Computed values

CoTcO3 (R-3), double counting: following, kelvin: 600 by r²SCAN+DMFT at 600 K, paramagnetic => paramagnet's gap by DMFT 1.5 eV, paramagnet's largest lasting local moment along one axis by DMFT 2.82 μB, largest instantaneous local moment along one axis by DMFT 2.86 μB
BaSm<sub>2</sub>CoO<sub>5</sub> (Immm), double counting: fixed, bands: pbesol, kelvin: 600 by PBEsol+DMFT at 600 K with a fixed double counting, paramagnetic (remark: 4f levels left out; 4f moments left out) => paramagnet's gap by DMFT 2.12 eV, paramagnet's largest lasting local moment along one axis by DMFT 2.71 μB, largest instantaneous local moment along one axis by DMFT 2.76 μB
trogtalite (CoSe<sub>2</sub>), double counting: fixed, bands: r2scan, kelvin: 600 by r²SCAN+DMFT at 600 K with a fixed double counting, paramagnetic => paramagnet's gap by DMFT 0.0 eV, paramagnet's largest lasting local moment along one axis by DMFT 0.50 μB, largest instantaneous local moment along one axis by DMFT 1.42 μB; vs experiment: CoSe2 (pyrite, Pa-3): band gap = 0 eV (a metal, no gap)
NbMnP (Pnma), double counting: fixed, bands: r2scan, kelvin: 600 by r²SCAN+DMFT at 600 K with a fixed double counting, paramagnetic => paramagnet's gap by DMFT 0.0 eV, paramagnet's largest lasting local moment along one axis by DMFT 1.21 μB, largest instantaneous local moment along one axis by DMFT 2.21 μB
TiMnH (Pmma), double counting: fixed, bands: r2scan, kelvin: 600 by r²SCAN+DMFT at 600 K with a fixed double counting, paramagnetic => paramagnet's gap by DMFT 0.0 eV, mass enhancement by DMFT 1.37, electronic heat capacity coefficient γ by DMFT, per formula unit 4.9 mJ/(mol K²), paramagnet's largest lasting local moment along one axis by DMFT 0.31 μB, largest instantaneous local moment along one axis by DMFT 1.79 μB
CoSn<sub>2</sub> (I4/mcm) by PBEsol+DMFT at 600 K with a fixed double counting, paramagnetic => paramagnet's gap by DMFT 0.0 eV, mass enhancement by DMFT 1.38, electronic heat capacity coefficient γ by DMFT, per formula unit 5.1 mJ/(mol K²), largest instantaneous local moment along one axis by DMFT 1.40 μB, paramagnet's largest lasting local moment along one axis by DMFT 0.18 μB
Ti<sub>3</sub>Mn<sub>2</sub>N (R32), double counting: fixed, bands: r2scan, kelvin: 600 by r²SCAN+DMFT at 600 K with a fixed double counting, paramagnetic => paramagnet's gap by DMFT 0.0 eV, mass enhancement by DMFT 1.43, electronic heat capacity coefficient γ by DMFT, per formula unit 19.2 mJ/(mol K²), paramagnet's largest lasting local moment along one axis by DMFT 0.53 μB, largest instantaneous local moment along one axis by DMFT 2.24 μB
Ti<sub>3</sub>C<sub>2</sub>N (Immm) by r²SCAN+DMFT at 600 K with a fixed double counting, paramagnetic => paramagnet's gap by DMFT 0.0 eV, mass enhancement by DMFT 1.09, instantaneous local moment by DMFT 1.458 μB
MnFeSn<sub>4</sub> (I422) by PBEsol+DMFT at 600 K with a fixed double counting, paramagnetic => paramagnet's gap by DMFT 0.0 eV, largest instantaneous local moment along one axis by DMFT 3.15 μB, paramagnet's largest lasting local moment along one axis by DMFT 2.82 μB
Ti<sub>4</sub>Zn<sub>2</sub>O (Fd-3m) by r²SCAN+DMFT at 600 K with a fixed double counting, paramagnetic => paramagnet's gap by DMFT 0.0 eV, mass enhancement by DMFT 1.21, instantaneous local moment by DMFT 1.692 μB, lasting local moment by DMFT 0.17 μB
Pm<sub>2</sub>RuGa<sub>3</sub> (P6<sub>3</sub>/mmc) by PBEsol+DMFT at 600 K with a fixed double counting, paramagnetic (remark: 4f levels left out; 4f moments left out) => paramagnet's gap by DMFT 0.0 eV, mass enhancement by DMFT 1.04, electronic heat capacity coefficient γ by DMFT, per formula unit 5.6 mJ/(mol K²), instantaneous local moment by DMFT 1.505 μB, lasting local moment by DMFT 0.05 μB
V<sub>2</sub>GaN (P6<sub>3</sub>/mmc) by r²SCAN+DMFT at 600 K with a fixed double counting, paramagnetic => paramagnet's gap by DMFT 0.0 eV, mass enhancement by DMFT 1.32
MnAlGe (Fdd2), double counting: fixed, bands: pbesol, kelvin: 600 by PBEsol+DMFT at 600 K with a fixed double counting, paramagnetic => paramagnet's gap by DMFT 0.2 eV, lasting local moment by DMFT 0.43 μB, largest instantaneous local moment along one axis by DMFT 2.11 μB; vs experiment: MnAlGe (P4/nmm): band gap = 0 eV (metallic, no gap)
KBaNbMoO<sub>6</sub> (Fddd), j: 0.2, double counting: following, bands: pbesol, kelvin: 600 by PBEsol+DMFT at 600 K with J = 0.2 eV, paramagnetic => paramagnet's gap by DMFT 0.0 eV, mass enhancement by DMFT 1.45, electronic heat capacity coefficient γ by DMFT, per formula unit 19.5 mJ/(mol K²), paramagnet's largest lasting local moment along one axis by DMFT 0.47 μB, largest instantaneous local moment along one axis by DMFT 1.63 μB
VMn<sub>2</sub> (I4/mmm), double counting: fixed, bands: pbesol, kelvin: 600 by PBEsol+DMFT at 600 K with a fixed double counting, paramagnetic => paramagnet's gap by DMFT 0.0 eV, mass enhancement by DMFT 1.45, electronic heat capacity coefficient γ by DMFT, per formula unit 12.4 mJ/(mol K²), paramagnet's largest lasting local moment along one axis by DMFT 0.41 μB, largest instantaneous local moment along one axis by DMFT 1.99 μB
TiMn<sub>2</sub>C (P4/nmm), double counting: fixed, bands: r2scan, kelvin: 600 by r²SCAN+DMFT at 600 K with a fixed double counting, paramagnetic => paramagnet's gap by DMFT 0.0 eV, paramagnet's largest lasting local moment along one axis by DMFT 2.02 μB, largest instantaneous local moment along one axis by DMFT 2.76 μB